DFT (r2SCAN) gives Ca6N3ICl2 (P-3m1) a Ca–N nearest-neighbor distance of 2.46 Å, a Ca–Cl nearest-neighbor distance of 2.96 Å and a Ca–I nearest-neighbor distance of 3.26 Å. HSE06+D3(BJ) predicts that ZrSn2S3Se3 (P3m1) has a calculated min. direct gap of 1.883 eV. DFT (r2SCAN) predicts that Cr2Pu5S12 (C2/m) has a Cr–S nearest-neighbor distance of 2.36 Å and a Pu–S nearest-neighbor distance of 2.64 Å. r2SCAN+U predicts that Ba4CoNbO8 (Cmmm) has a hull distance of 0.0 meV atom⁻¹ and a crystal density of 6.21 g/cm³. DFT (r2SCAN) predicts that the (11-3) surface of AgSbAsO6 (C2/c) (ending in O over half a plane of Ag, AsO2 and O) has a μ_loc (topmost Ag atoms) of 0.01 μB. r2SCAN+rVV10 with HSE06 band edges predicts that the LaSF(001)/SrO2(001) heterojunction has a valence band offset (LaSF relative to SrO2) of -0.71 eV and a conduction band offset (LaSF relative to SrO2) of -3.06 eV. DFT (r2SCAN) predicts that MgNi4Ga3 (R-3m) has a Ni–Ga nearest-neighbor distance of 2.38 Å and a Mg–Ni nearest-neighbor distance of 2.56 Å. hybrid DFT (HSE06) gives Zn7S3Te4 (Imm2) (sheared by +4.5% between the [001] and [100] axes) a mean nearest-neighbour distance of 2.464 Å, a minimum first-shell coordination distance d_min of S of 2.352 Å and a maximum first-shell bond length around sulfur of 2.512 Å. HSEsol predicts that Sb2S2Te (I4/mmm) has a calculated band gap of 0.00 eV. GFN1-xTB (tight binding) gives wurtzite BP (P63mc) (+2.25% biaxial strain in the (11-20) plane) (remark: without LO-TO splitting) a highest phonon wavenumber at q = 0 (without LO–TO splitting) of 770 cm-1. In the lab, unstrained BP (zinc blende, F-43m) shows a highest zone-centre phonon of 794 cm⁻¹ (300 K, Raman scattering). r2SCAN+U+rVV10 predicts that RbBiMn2Cl8 (P-1) has a ΔE_f of -1.52 eV/atom. r2SCAN+rVV10 predicts that Rb3NdHo2Te6 (C2/m) has a ΔE_f of -1.65 eV/atom. r2SCAN with spin–orbit coupling predicts that holes in LiErS2 (R-3m) has a thermopower S with 1e+18 carriers/cm³ at 600 K of 659 μV K⁻¹, a thermopower S with 1e+19 carriers/cm³ at 600 K of 461 μV K⁻¹, a thermopower S with 1e+20 carriers/cm³ at 600 K of 266 μV K⁻¹ and a thermopower S with 1e+21 carriers/cm³ at 600 K of 111 μV K⁻¹. DFT (r2SCAN) predicts that BaO3 (Aea2) has an elastic modulus c44 of 11.4 GPa, an elastic modulus c55 of 19.6 GPa and an elastic modulus c66 of 23.0 GPa. DFT (r2SCAN) predicts that NaLi3O4 (P1) (Cm order) (remark: doubtful: the cells may differ in a second way, such as a distortion that only some of them made, so their differences needn't come from the stated change) has a volume of 10.1 Å³/atom. hybrid DFT (HSE06) gives ordered GaSb0.25As0.75(210) surface (P-43m) (a half-occupied layer of Ga termination above SbAs, from the bulk band edges) an E_vac − E_VBM of 4.82 eV. r2SCAN+rVV10 predicts that Cs2KTlBi2 (Ibam) has a volume of 44.9 Å³/atom. r2SCAN+U predicts that BaSr7Co2Fe6O24 (Amm2) has a Co magnetic moment of 2.78 μB. r2SCAN-L gives BaPt4Cd (F-43m) ((001)-plane biaxial strain: -2%) a volume of 19.7 Å³/atom. mTASK gives AuAlS2(010) surface (P2/c) (film thickness 14.1 Å) a surface electron affinity (EA) of 3.00 eV. r2SCAN+rVV10 predicts that TlCoZrSe3 (P21/m) has an energy offset ΔE to the next same-spin valence band of 0.00 eV. DFT (r2SCAN) predicts that V12MoAu3 (Pmmm) has an EFG tensor eigenvalue V_zz for Mo of -1.25 ×10²¹ V/m², a molybdenum electric field gradient (EFG) asymmetry parameter of 0.65, a magnitude of the Mo quadrupole coupling constant of 0.663 MHz and a highest pure quadrupole resonance frequency of molybdenum of 0.186 MHz. DFT (r2SCAN) gives CoGaIO6 (P-31c) a magnitude of the Ga quadrupole coupling constant of 11.4 MHz, a highest pure quadrupole resonance frequency of gallium of 5.72 MHz, an EFG tensor eigenvalue V_zz for I of 1.76 ×10²¹ V/m², an iodine electric field gradient (EFG) asymmetry parameter of 0.00, a magnitude of the I quadrupole coupling constant of 29.3 MHz and a highest pure quadrupole resonance frequency of iodine of 8.79 MHz. DFT (r2SCAN) predicts that Ba3BiRh2O9 (P-3m1) has a ΔE_f of -1.86 eV/atom.